Calculations on MgBeSe2 [Cm] (at 300 K) with r2SCAN meta-GGA yield a lattice thermal conductivity (kL) of 18 W/m·K, a monoisotopic lattice thermal conductivity of 20 W/m·K, a κph with boundary scattering for 100 nm grains of 8.9 W/m·K, a phononic thermal diffusivity of 11 mm²/s, a volumetric heat capacity at constant volume of 1.68 MJ/(m³ K) and a heat-capacity-weighted anharmonic phonon linewidth as a percentage of frequency of 0.74. With r2SCAN meta-GGA, we obtain for AuGaS2 [R-3m] (300 K) a lattice thermal conductivity along the a axis of 5.4 W/m·K, a κ_lat (b axis) of 5.4 W/m·K and a lattice thermal conductivity along [001] of 12 W/m·K. Calculations on ferrous sulphite (FeSO3) [R-3] (600 K) with r2SCAN+U yield a lattice thermal conductivity along the a axis of 1.4 W/m·K, a κ_lat (b axis) of 1.4 W/m·K and a lattice thermal conductivity along [001] of 1.6 W/m·K. Calculations on sodium monophosphide (NaP) [P212121] (300 K) with r2SCAN meta-GGA yield a lattice thermal conductivity (kL) of 1.0 W/m·K, a monoisotopic lattice thermal conductivity of 1.0 W/m·K, a κph with boundary scattering for 100 nm grains of 0.93 W/m·K, a phononic thermal diffusivity of 0.59 mm²/s, a volumetric heat capacity at constant volume of 1.78 MJ/(m³ K) and a heat-capacity-weighted anharmonic phonon linewidth as a percentage of frequency of 4.7. With r2SCAN+rVV10, we obtain for Tl4ThTe4 [C2/m] (300 K) a lattice thermal conductivity along the a axis of 0.36 W/m·K, a κ_lat (b axis) of 0.54 W/m·K and a lattice thermal conductivity along [001] of 0.39 W/m·K. Calculations on Na2UTeO7 [Ama2] (300 K) with r2SCAN meta-GGA yield a lattice thermal conductivity along the a axis of 1.8 W/m·K, a κ_lat (b axis) of 1.5 W/m·K and a lattice thermal conductivity along [001] of 1.1 W/m·K. Calculations on PrTbYb2S6 [P21/m] (600 K) with r2SCAN+rVV10 yield a lattice thermal conductivity along the a axis of 1.7 W/m·K, a κ_lat (b axis) of 2.8 W/m·K and a lattice thermal conductivity along [001] of 2.0 W/m·K. Calculations on Co3MnO8 [R-3m] (600 K) with r2SCAN+U+rVV10 yield a lattice thermal conductivity (kL) of 48 W/m·K, a monoisotopic lattice thermal conductivity of 48 W/m·K, a κph with boundary scattering for 100 nm grains of 30 W/m·K, a phononic thermal diffusivity of 13 mm²/s, a volumetric heat capacity at constant volume of 3.70 MJ/(m³ K) and a heat-capacity-weighted anharmonic phonon linewidth as a percentage of frequency of 0.76. Calculations on AgZnGaTe3 [Cm] (300 K) with r2SCAN+rVV10 yield a lattice thermal conductivity along the a axis of 2.6 W/m·K, a κ_lat (b axis) of 3.4 W/m·K and a lattice thermal conductivity along [001] of 2.5 W/m·K. With r2SCAN meta-GGA, we obtain for Tb2Ti2O5S2 [I4/mmm] (300 K) a lattice thermal conductivity (kL) of 6.9 W/m·K, a monoisotopic lattice thermal conductivity of 6.9 W/m·K, a κph with boundary scattering for 100 nm grains of 4.6 W/m·K, a phononic thermal diffusivity of 3.1 mm²/s, a volumetric heat capacity at constant volume of 2.26 MJ/(m³ K) and a heat-capacity-weighted anharmonic phonon linewidth as a percentage of frequency of 2.9. With r2SCAN+rVV10, we obtain for BaGeP2 [I-42d] (600 K) a lattice thermal conductivity (kL) of 0.88 W/m·K, a monoisotopic lattice thermal conductivity of 0.88 W/m·K, a κph with boundary scattering for 100 nm grains of 0.74 W/m·K, a phononic thermal diffusivity of 0.55 mm²/s, a volumetric heat capacity at constant volume of 1.58 MJ/(m³ K) and a heat-capacity-weighted anharmonic phonon linewidth as a percentage of frequency of 6.0. Calculations on perovskite terbium scandate (300 K) with r2SCAN meta-GGA yield a lattice thermal conductivity along the a axis of 3.8 W/m·K, a κ_lat (b axis) of 3.5 W/m·K and a lattice thermal conductivity along [001] of 3.8 W/m·K. Experiment gives it a thermal conductivity of 2.9 W/(m K) (350 K, 3-omega). With r2SCAN meta-GGA, we obtain for ZnIrSbO6 [P42nm] (at 300 K) a lattice thermal conductivity (kL) of 18 W/m·K, a monoisotopic lattice thermal conductivity of 18 W/m·K, a κph with boundary scattering for 100 nm grains of 9.7 W/m·K, a phononic thermal diffusivity of 6.3 mm²/s, a volumetric heat capacity at constant volume of 2.78 MJ/(m³ K) and a heat-capacity-weighted anharmonic phonon linewidth as a percentage of frequency of 0.97. With r2SCAN meta-GGA, we obtain for NaNd2OsO6 [P21/c] (300 K) a lattice thermal conductivity along the a axis of 3.1 W/m·K, a κ_lat (b axis) of 3.5 W/m·K and a lattice thermal conductivity along [001] of 2.7 W/m·K. With r2SCAN+rVV10, we obtain for Ba2BiInS5 [Cmc21] (at 300 K) a lattice thermal conductivity (kL) of 1.7 W/m·K, a monoisotopic lattice thermal conductivity of 1.7 W/m·K, a κph with boundary scattering for 100 nm grains of 1.2 W/m·K, a phononic thermal diffusivity of 1.2 mm²/s, a volumetric heat capacity at constant volume of 1.44 MJ/(m³ K) and a heat-capacity-weighted anharmonic phonon linewidth as a percentage of frequency of 2.8. With r2SCAN meta-GGA, we obtain for HfZrON2 [I4mm] (300 K) a lattice thermal conductivity (kL) of 21 W/m·K, a monoisotopic lattice thermal conductivity of 21 W/m·K, a κph with boundary scattering for 100 nm grains of 10 W/m·K, a phononic thermal diffusivity of 12 mm²/s, a volumetric heat capacity at constant volume of 1.77 MJ/(m³ K) and a heat-capacity-weighted anharmonic phonon linewidth as a percentage of frequency of 1.6. Calculations on PbCuP2O7 [P21/c] (at 300 K) with r2SCAN meta-GGA yield a lattice thermal conductivity along the a axis of 0.92 W/m·K, a κ_lat (b axis) of 1.7 W/m·K and a lattice thermal conductivity along [001] of 1.4 W/m·K. Calculations on sodium plumbite (Na2PbO2) [Pbcn] (300 K) with r2SCAN meta-GGA yield a lattice thermal conductivity along the a axis of 0.84 W/m·K, a κ_lat (b axis) of 0.94 W/m·K and a lattice thermal conductivity along [001] of 1.4 W/m·K. Calculations on MgMnSi2O6 [C2/c] (600 K) with r2SCAN+U yield a lattice thermal conductivity along the a axis of 2.3 W/m·K, a κ_lat (b axis) of 1.8 W/m·K and a lattice thermal conductivity along [001] of 4.0 W/m·K. With r2SCAN meta-GGA, we obtain for Pd2ZrO6 [P-31m] (600 K) a lattice thermal conductivity (kL) of 11 W/m·K, a monoisotopic lattice thermal conductivity of 11 W/m·K, a κph with boundary scattering for 100 nm grains of 7.5 W/m·K, a phononic thermal diffusivity of 3.2 mm²/s, a volumetric heat capacity at constant volume of 3.36 MJ/(m³ K) and a heat-capacity-weighted anharmonic phonon linewidth as a percentage of frequency of 1.6. With r2SCAN meta-GGA, we obtain for α-NaFeO2-type SrHfN2 (300 K) a lattice thermal conductivity (kL) of 7.0 W/m·K, a monoisotopic lattice thermal conductivity of 7.0 W/m·K, a κph with boundary scattering for 100 nm grains of 5.6 W/m·K, a phononic thermal diffusivity of 2.9 mm²/s, a volumetric heat capacity at constant volume of 2.40 MJ/(m³ K) and a heat-capacity-weighted anharmonic phonon linewidth as a percentage of frequency of 3.6. Calculations on buetschliite-type K2Mn(SeO3)2 (300 K) with r2SCAN+U yield a lattice thermal conductivity (kL) of 1.4 W/m·K, a monoisotopic lattice thermal conductivity of 1.4 W/m·K, a κph with boundary scattering for 100 nm grains of 1.3 W/m·K, a phononic thermal diffusivity of 0.65 mm²/s, a volumetric heat capacity at constant volume of 2.17 MJ/(m³ K) and a heat-capacity-weighted anharmonic phonon linewidth as a percentage of frequency of 6.5. Calculations on neodymium gallium borate (NdGa3(BO3)4) [R32] (600 K) with r2SCAN meta-GGA yield a lattice thermal conductivity (kL) of 2.7 W/m·K, a monoisotopic lattice thermal conductivity of 2.7 W/m·K, a κph with boundary scattering for 100 nm grains of 2.5 W/m·K, a phononic thermal diffusivity of 0.76 mm²/s, a volumetric heat capacity at constant volume of 3.57 MJ/(m³ K) and a heat-capacity-weighted anharmonic phonon linewidth as a percentage of frequency of 3.9. Calculations on MgFeSn2O6 [P1] (at 300 K) with r2SCAN+U yield a lattice thermal conductivity along the a axis of 9.8 W/m·K, a κ_lat (b axis) of 9.6 W/m·K and a lattice thermal conductivity along [001] of 8.5 W/m·K. Calculations on Rb2Zn3S4 [Ibam] (300 K) with r2SCAN meta-GGA yield a lattice thermal conductivity (kL) of 1.5 W/m·K, a monoisotopic lattice thermal conductivity of 1.5 W/m·K, a κph with boundary scattering for 100 nm grains of 1.2 W/m·K, a phononic thermal diffusivity of 0.91 mm²/s, a volumetric heat capacity at constant volume of 1.61 MJ/(m³ K) and a heat-capacity-weighted anharmonic phonon linewidth as a percentage of frequency of 3.2. Calculations on TiFeRuSn [F-43m] (600 K) with r2SCAN meta-GGA yield a lattice thermal conductivity (kL) of 7.8 W/m·K, a monoisotopic lattice thermal conductivity of 8.2 W/m·K, a κph with boundary scattering for 100 nm grains of 6.0 W/m·K, a phononic thermal diffusivity of 2.8 mm²/s, a volumetric heat capacity at constant volume of 2.78 MJ/(m³ K) and a heat-capacity-weighted anharmonic phonon linewidth as a percentage of frequency of 0.74. Calculations on Mn2VSbO6 [P21/c] (at 300 K) with r2SCAN+U yield a lattice thermal conductivity (kL) of 4.9 W/m·K, a monoisotopic lattice thermal conductivity of 4.9 W/m·K, a κph with boundary scattering for 100 nm grains of 3.5 W/m·K, a phononic thermal diffusivity of 1.6 mm²/s, a volumetric heat capacity at constant volume of 2.98 MJ/(m³ K) and a heat-capacity-weighted anharmonic phonon linewidth as a percentage of frequency of 2.4. Calculations on RhSb3S8 [R-3m] (at 300 K) with r2SCAN+rVV10 (remark: metallic, and in good metals electrons carry most of the heat; the lattice part leaves out scattering by electrons, so may be too high) yield a lattice thermal conductivity (kL) of 5.9 W/m·K, a monoisotopic lattice thermal conductivity of 5.9 W/m·K, a κph with boundary scattering for 100 nm grains of 3.8 W/m·K, a phononic thermal diffusivity of 3.4 mm²/s, a volumetric heat capacity at constant volume of 1.73 MJ/(m³ K) and a heat-capacity-weighted anharmonic phonon linewidth as a percentage of frequency of 1.7. With r2SCAN meta-GGA, we obtain for Sr3TiGe2O9 [P-3m1] (600 K) a lattice thermal conductivity (kL) of 4.5 W/m·K, a monoisotopic lattice thermal conductivity of 4.5 W/m·K, a κph with boundary scattering for 100 nm grains of 4.0 W/m·K, a phononic thermal diffusivity of 1.3 mm²/s, a volumetric heat capacity at constant volume of 3.43 MJ/(m³ K) and a heat-capacity-weighted anharmonic phonon linewidth as a percentage of frequency of 5.9. With r2SCAN meta-GGA, we obtain for RuAsP [P2/m] (600 K) a lattice thermal conductivity (kL) of 13 W/m·K, a monoisotopic lattice thermal conductivity of 14 W/m·K, a κph with boundary scattering for 100 nm grains of 9.3 W/m·K, a phononic thermal diffusivity of 5.3 mm²/s, a volumetric heat capacity at constant volume of 2.55 MJ/(m³ K) and a heat-capacity-weighted anharmonic phonon linewidth as a percentage of frequency of 1.0. With r2SCAN meta-GGA, we obtain for HgCdO2 [C2/m] (300 K) a lattice thermal conductivity (kL) of 11 W/m·K, a monoisotopic lattice thermal conductivity of 11 W/m·K, a κph with boundary scattering for 100 nm grains of 6.6 W/m·K, a phononic thermal diffusivity of 5.1 mm²/s, a volumetric heat capacity at constant volume of 2.18 MJ/(m³ K) and a heat-capacity-weighted anharmonic phonon linewidth as a percentage of frequency of 3.0. With r2SCAN+rVV10, we obtain for SrSnS2 [P21/c] (300 K) a lattice thermal conductivity (kL) of 2.4 W/m·K, a monoisotopic lattice thermal conductivity of 2.4 W/m·K, a κph with boundary scattering for 100 nm grains of 1.8 W/m·K, a phononic thermal diffusivity of 1.6 mm²/s, a volumetric heat capacity at constant volume of 1.50 MJ/(m³ K) and a heat-capacity-weighted anharmonic phonon linewidth as a percentage of frequency of 1.9.